## LaCrN2H (P4/mmm)
DFT-r2SCAN results
net spin moment: 0.00 μB per atom

## orthorhombic Se4Sn3 (No. 55)
DFT-r2SCAN results
net spin moment: 0.00 μB per atom

## orthorhombic CuF7HfK (No. 63)
r2SCAN+U results
net spin moment: 0.00 μB per atom

## rhombohedral HgMgS2 (No. 166)
HSEsol results
net spin moment: 0.00 μB per atom

## tetragonal BaBi2Mn2O (No. 123)
DFT (LDA) results
net spin moment: 0.00 μB per atom

## trigonal Co2Cu4NiPt (No. 156), (11-20) facet, 5.1 Å thick film
DFT-PBEsol results
net spin moment: 0.49 μB per atom

## tetragonal Ca2CrNbO6 (No. 87)
r2SCAN+U results
net spin moment: 0.00 μB per atom

## Co2NiAl (P4/mmm)
DFT-PBEsol results
net spin moment: 0.69 μB per atom

## tetragonal Cu2Li19Si8Zn3 (No. 81)
DFT-r2SCAN results
net spin moment: 0.00 μB per atom

## rhombohedral CaCl3Na (No. 148)
DFT-r2SCAN results
net spin moment: 0.00 μB per atom

## tetragonal CoGeLa (No. 129), -2.25% (001) biaxial strain
DFT-HSE06 results
net spin moment: 0.13 μB per atom

## monoclinic BiK3Pu2Te6 (No. 12)
r2SCAN+rVV10 results
net spin moment: 0.00 μB per atom

## LaNi3Ir2 (P6/mmm)
DFT-r2SCAN results
net spin moment: 0.00 μB per atom

## Heusler Co2SnTi
DFT-r2SCAN results
net spin moment: 0.50 μB per atom
experiment: net moment 0.492 μB/atom (at 5 K, by SQUID magnetometry, on a polycrystal)

## orthorhombic Br3NiTl (No. 62)
r2SCAN+U+rVV10 results
net spin moment: 0.00 μB per atom

## monoclinic Fe2Ni3Pt5 (No. 12), [010] axis strained uniaxially by +2%
BEEF-vdW results
net spin moment: 0.97 μB per atom

## tetragonal Ga2MgZn (No. 123)
DFT-r2SCAN results
net spin moment: 0.00 μB per atom

## orthorhombic BaO4Tb2 (No. 62)
DFT-r2SCAN results
remark: 4f moments left out
net spin moment: 0.00 μB per atom

## monoclinic CrPt5 (No. 6), [010] axis strained uniaxially by -1.2%
MS-PBEl results
net spin moment: 0.00 μB per atom

## monoclinic Mn3S12Sb4Sm2 (No. 12)
LAK results
remark: in its own antiferromagnetic order; 4f moments left out
net spin moment: 0.00 μB per atom

## tetragonal CrMn4V3 (No. 123)
DFT-r2SCAN results
net spin moment: 0.15 μB per atom

## monoclinic Sc6Se5Si (No. 12)
DFT-r2SCAN results
net spin moment: 0.00 μB per atom

## cubic Cl6MnRb2 (No. 225), ++−− spin pattern
DFT-PBEsol results
net spin moment: 0.00 μB per atom

## tetragonal CaCoF4 (No. 88), (001) facet, 8.2 Å thick film
DFT-r2SCAN results
net spin moment: 0.50 μB per atom

## orthorhombic AgFeSe4Sn (No. 74)
DFT-r2SCAN results
net spin moment: 0.14 μB per atom

## orthorhombic Rb2ReS4 (No. 62)
r2SCAN+rVV10 results
net spin moment: 0.14 μB per atom

## trigonal Bi2Ge2Mg (No. 156)
r2SCAN+rVV10 results
net spin moment: 0.00 μB per atom

## orthorhombic Sc2Zr (No. 63)
DFT-r2SCAN results
remark: the magnetic order is undecided
net spin moment: 0.21 μB per atom

## orthorhombic AgCoO6Se2 (No. 33)
r2SCAN+U results
net spin moment: 0.00 μB per atom

## monoclinic Ag2CuO12P4 (No. 15)
DFT-r2SCAN results
net spin moment: 0.05 μB per atom

## rhombohedral HSSeU (No. 160)
r2SCAN+rVV10 results
net spin moment: 0.25 μB per atom

## rhombohedral InPrTe2 (No. 166)
r2SCAN+rVV10 results
remark: 4f moments left out
net spin moment: 0.00 μB per atom